## ordered Mg0.75Zn0.25O (Pmmm)
r2SCAN results
orientation-averaged phonon thermal conductivity at 300 K: 20.85 W m⁻¹ K⁻¹
κ_l,avg (300 K, no isotope scattering): 21.61 W m⁻¹ K⁻¹

## Cd2TeSe (P-4m2)
PBEsol results
orientation-averaged phonon thermal conductivity at 300 K: 4.612 W m⁻¹ K⁻¹
κ_L perpendicular to c at 300 K: 4.702 W m⁻¹ K⁻¹
c-axis lattice thermal conductivity at 300 K: 4.433 W m⁻¹ K⁻¹
κ_l,avg (300 K, no isotope scattering): 4.675 W m⁻¹ K⁻¹

## ordered ScAuSn0.5Ge0.5 (P-4m2)
PBEsol results
remark: doubtful
orientation-averaged phonon thermal conductivity at 300 K: 10.33 W m⁻¹ K⁻¹
κ_l,avg (300 K, no isotope scattering): 10.39 W m⁻¹ K⁻¹

## In3P2Sb (I-4m2)
PBEsol results
orientation-averaged phonon thermal conductivity at 300 K: 12.24 W m⁻¹ K⁻¹
κ_L perpendicular to c at 300 K: 14.12 W m⁻¹ K⁻¹
κ_l,avg (300 K, no isotope scattering): 12.30 W m⁻¹ K⁻¹

## ordered ZnTe0.75Se0.25 (P-43m)
r2SCAN results
orientation-averaged phonon thermal conductivity at 300 K: 12.65 W m⁻¹ K⁻¹
κ_l,avg (300 K, no isotope scattering): 13.11 W m⁻¹ K⁻¹

## SnGeSi4 (I-4m2), [110], [001] shear strain component = +2.4%
PBEsol results
remark: doubtful: the differences between the cells may be largely numerical noise or rounding
orientation-averaged phonon thermal conductivity at 300 K: 31.91 W m⁻¹ K⁻¹
κ_L perpendicular to c at 300 K: 36.64 W m⁻¹ K⁻¹
c-axis lattice thermal conductivity at 300 K: 22.45 W m⁻¹ K⁻¹
κ_l,avg (300 K, no isotope scattering): 35.64 W m⁻¹ K⁻¹

## ordered Mg0.5Cd0.5S (R3m), +0.5% [0001] uniaxial strain
PET-OMat-S+D3(BJ) (machine-learned potential) results
orientation-averaged phonon thermal conductivity at 300 K: 11.11 W m⁻¹ K⁻¹
κ_L perpendicular to c at 300 K: 12.44 W m⁻¹ K⁻¹
c-axis lattice thermal conductivity at 300 K: 8.447 W m⁻¹ K⁻¹
κ_l,avg (300 K, no isotope scattering): 11.49 W m⁻¹ K⁻¹

## wurtzite AlN, (10-10)-plane biaxial strain: -3.6%
PET-OMat-S+D3(BJ) (machine-learned potential) results
orientation-averaged phonon thermal conductivity at 300 K: 363.9 W m⁻¹ K⁻¹
κ_L perpendicular to c at 300 K: 365.2 W m⁻¹ K⁻¹
c-axis lattice thermal conductivity at 300 K: 361.4 W m⁻¹ K⁻¹
κ_l,avg (300 K, no isotope scattering): 364.5 W m⁻¹ K⁻¹
expt.: unstrained AlN (P63mc): thermal conductivity = 180 W/(m K) (ceramic, sintered), thermal conductivity = 285 W/(m K) (295 K); unstrained AlN (hexagonal, P63mc): thermal conductivity = 285 W/(m K)

## kesterite SnZnCu2S4
PET-OMat-S+D3(BJ) (machine-learned potential) results
orientation-averaged phonon thermal conductivity at 300 K: 9.956 W m⁻¹ K⁻¹
κ_L perpendicular to c at 300 K: 9.885 W m⁻¹ K⁻¹
c-axis lattice thermal conductivity at 300 K: 10.10 W m⁻¹ K⁻¹
κ_l,avg (300 K, no isotope scattering): 10.13 W m⁻¹ K⁻¹
expt.: thermal conductivity = 4.72 W/(m K) (300 K), thermal conductivity = 5.1 W/(m K) (single crystal, 295 K, 3-omega method)

## ordered Hf0.75Ti0.25O2 (C2/m)
PBEsol results
remark: doubtful: two programs disagree under PBEsol
orientation-averaged phonon thermal conductivity at 300 K: 6.499 W m⁻¹ K⁻¹
κ_l,avg (300 K, no isotope scattering): 6.513 W m⁻¹ K⁻¹

## ordered Cd0.4Zn0.6S (R3m)
PET-OMAD-S (machine-learned potential) results
orientation-averaged phonon thermal conductivity at 300 K: 7.197 W m⁻¹ K⁻¹
κ_L perpendicular to c at 300 K: 8.159 W m⁻¹ K⁻¹
κ_l,avg (300 K, no isotope scattering): 7.482 W m⁻¹ K⁻¹

## SnAg2Te3 (Cmc21)
PBEsol results
remark: doubtful: differences from other cells or methods may come from unequal k-meshes, smearings or other settings
orientation-averaged phonon thermal conductivity at 300 K: 1.054 W m⁻¹ K⁻¹
κ_l,avg (300 K, no isotope scattering): 1.057 W m⁻¹ K⁻¹

## Al3PAsSb (C222), -3% [010] uniaxial strain
PET-OMat-S (machine-learned potential) results
orientation-averaged phonon thermal conductivity at 300 K: 20.62 W m⁻¹ K⁻¹
κ_l,avg (300 K, no isotope scattering): 20.88 W m⁻¹ K⁻¹

## 2H-ZnS, +1.5% [1-100] uniaxial strain
PET-OMat-S (machine-learned potential) results
orientation-averaged phonon thermal conductivity at 300 K: 29.74 W m⁻¹ K⁻¹
κ_L perpendicular to c at 300 K: 29.94 W m⁻¹ K⁻¹
c-axis lattice thermal conductivity at 300 K: 29.34 W m⁻¹ K⁻¹
κ_l,avg (300 K, no isotope scattering): 32.16 W m⁻¹ K⁻¹
expt.: ZnS (cubic, F-43m): thermal conductivity = 27 W/(m K) (single crystal, undoped); unstrained ZnS (F-43m): thermal conductivity = 27 W/(m K) (m-ZnS grade); unstrained ZnS (wurtzite, P63mc): thermal conductivity = 27 W/(m K) (in the basal plane)

## zinc-blende BP (F-43m)
PET-OMat-S (machine-learned potential) results
orientation-averaged phonon thermal conductivity at 300 K: 418.6 W m⁻¹ K⁻¹
κ_l,avg (300 K, no isotope scattering): 468.1 W m⁻¹ K⁻¹
expt.: thermal conductivity = 350 W/(m K) (300 K)

## zinc-blende Si0.5Ge0.5
PBEsol results
orientation-averaged phonon thermal conductivity at 300 K: 116.9 W m⁻¹ K⁻¹
κ_l,avg (300 K, no isotope scattering): 162.1 W m⁻¹ K⁻¹

## ordered Mg0.5Zn0.5S0.5Se0.5 (Pmm2)
r2SCAN results
orientation-averaged phonon thermal conductivity at 300 K: 15.80 W m⁻¹ K⁻¹
κ_l,avg (300 K, no isotope scattering): 16.73 W m⁻¹ K⁻¹